First-principles data

We ran DFT (r2SCAN) on half-Heusler ScAuSn (F-43m) and found that its average volume per atom is 22.5 Å³/atom. As measured, it has a volume of 22.04 Å³/atom (diffraction).

When Cu₂NiGeTe₄ (I4̄2m) is calculated with r2SCAN+rVV10, the D(EF) with spin-orbit interaction is 0.56 per eV per atom.

We ran r2SCAN+rVV10 on the MoTe₂ monolayer/IrTe₂ interface and found that its monolayer–substrate separation is 3.50 Å and its contact work function is 5.13 eV.

We ran HSE12s on HgZnPb₂Bi₄ (I4̄) and found that its DOS within ~0.2 eV of EF is 0.134 states/eV per atom.

We ran r2SCAN+rVV10 on KTaOBr₄ (C2) and found that its valence-band density-of-states effective mass is 4.8 m_e, its effective DOS Nv (T = 300 K) is 2.6e+20 cm⁻³ and its valence-band separation Ev1 − Ev2 is 0.03 eV.

We ran r2SCAN+U on CaMo₃(BO₃)₄ (C2) and found that its modulus of rigidity is 55.1 GPa, its Young's modulus E is 149 GPa, its Poisson's ratio is 0.35, its calculated density is 4.27 g/cm^3, its bulk modulus of elasticity is 158 GPa and its universal anisotropy index A^U is 2.6.

When Au substituting for Pd (12-fold site) in YPd5Si (P4/mmm) (1 in 20) is calculated with hybrid DFT (HSE06), the DOS within ~0.4 eV of EF is 0.151 states/eV per atom.

We ran DFT (r2SCAN) on NaLa₂Lu₃ (P6̄m2) and found that its calculated density is 6.88 g/cm^3, its cohesive energy (E_coh) is 3.60 eV per atom and its density of states at the Fermi energy is 0.716 per eV per atom.

When Ge₅Te₆ (R3̄m) is calculated with r2SCAN+rVV10, the germanium 4s density of states at the Fermi energy per eV per germanium atom is 0.24, the germanium 4p density of states at the Fermi energy per eV per germanium atom is 0.088, the tellurium 5s density of states at the Fermi energy per eV per tellurium atom is 0.009 and the tellurium 5p density of states at the Fermi energy per eV per tellurium atom is 0.61.

When Ba₂YMnS₅ (Cmc2₁) is calculated with r2SCAN+rVV10, the mean Ba Bader volume is 25.7 Å^3, the mean Y Bader volume is 14.7 Å^3, the mean Mn Bader volume is 12.1 Å^3 and the mean S Bader volume is 30.9 Å^3.

We ran DFT (r2SCAN) on Ag₄Au₃Ga₂ (C2/m) and found that its nearest-neighbour Au–Ga distance is 2.73 Å, its dNN(Ag–Ag) is 2.77 Å and its nearest-neighbour Ag–Ga distance is 2.77 Å.

When BaAuGa3 (I4mm) is calculated with DFT (r2SCAN), the mean atoms-in-molecules (AIM) charge on Ba is 1.26 e, the mean atoms-in-molecules (AIM) charge on Au is -1.12 e and the mean atoms-in-molecules (AIM) charge on Ga is -0.05 e.

When Zr2Zn3Al (Fmmm) is calculated with DFT (r2SCAN), the volume-specific absorption cross-section σ_abs/V of a small sphere in H₂O (400–700 nm) is 16 μm²/μm³ and the volume-specific absorption cross-section σ_abs/V of a small sphere in H₂O (700–1350 nm) is 6.0 μm²/μm³.

We ran DFT (r2SCAN) on Sc₆YBiO₁₂ (R3̄) (remark: without LO-TO splitting) and found that its highest Γ-point phonon frequency is 631 1/cm.

When pyrite-type CdSe₂ (temperature: 300 K) is calculated with r2SCAN+rVV10, the ω at 50% κph accumulation is 30 1/cm and the ω at 90% κph accumulation is 90 1/cm.

We ran DFT (r2SCAN) on ScGa3O6 (R-3) and found that its modulus of rigidity is 92 GPa and its Young's modulus E is 242 GPa.